DFT results

[PBE] Sc4GaB2N7 (Cm): computed E_g = 1.05 eV
[r2SCAN+rVV10, against HSE06's band edges] KSrSb (P63/mmc), interstitial H: donor ionization energy = 0.79 eV, interstitial hydrogen acceptor energy E_A − E_V = 0.28 eV, deepest defect transition level, from the nearer of the VBM and CBM = 0.28 eV
[PBEsol] scheelite-type barium molybdate, at p = 3 GPa: C33 = 95.53 GPa, C44 = 29.88 GPa, Voigt-Reuss-Hill Poisson ratio ν_VRH = 0.345, longitudinal acoustic velocity (polycrystalline average) = 4.640 km/s, transverse wave speed c_T in a polycrystalline solid = 2.256 km/s, Debye temperature from elastic constants = 301.7 K [lab value: BaMoO4 (I41/a) at ambient pressure: Debye temperature 295 K (calorimetric, relaxation calorimetry at very low temperatures)]
[r2SCAN] sodium hexafluoroarsenate (NaAsF6) (P312): ε(0) = 3.9
[r2SCAN] GaBAsSb (R3m) (remark: without LO-TO splitting): ω_max(Γ) = 611 cm⁻¹
[r2SCAN] chromium aluminum carbide MAX phase: formation energy = -0.13 eV/atom
[PBEsol+DMFT at 600 K with a fixed double counting, paramagnetic] Ni2In-type MnPtGa, double counting: fixed, kelvin: 600: computed paramagnetic-phase band gap from dynamical mean-field theory = 0.0 eV, maximum persistent local magnetic moment along one axis in the paramagnetic state (DMFT) = 3.7 μB, largest DMFT instantaneous on-site magnetic moment (z component) = 3.85 μB
[r2SCAN+U] Cu2Ni2PdF10 (P2_1/c): formation energy = -1.93 eV/atom
[PBEsol] β-silicon nitride (P6_3/m), (0001) slab, film thickness 4.4 Å: surface electron affinity (EA) = 4.60 eV [lab value: Si3N4 (amorphous): surface electron affinity 2.1 eV]
[r2SCAN] Lu(BF4)F2 (Pnma): mass per unit volume = 4.81 g/cm³, energy relative to competing phases = 16 meV/atom, crystal binding energy relative to isolated atoms = 5.68 eV/atom
[PBE] hexagonal diamond tin (P6_3/mmc): volume per atom = 36.6 A^3/atom [lab value: Sn (I41/amd): volume 27.05 Å³/atom (diffraction)]
[PBEsol] AuGa5 (I4/mcm): volume per atom = 18.0 A^3/atom
[PBEsol+DMFT at 600 K, paramagnetic] KNiO2 (C2/m), double counting: following, kelvin: 600: DMFT band gap in the paramagnetic phase = 0.3 eV, maximum persistent local magnetic moment along one axis in the paramagnetic state (DMFT) = 1.0 μB, largest DMFT instantaneous on-site magnetic moment (z component) = 1.37 μB
[r2SCAN+U] Ni2F5 (Cmmm): net magnetization = 0.00 Bohr magnetons per atom
[HSE06] (NO2)BrF4 (C2/m): computed smallest direct gap = 3.50 eV
[HSE06+D3] HgH2PO4 (P21/c): formation energy = -1.49 eV/atom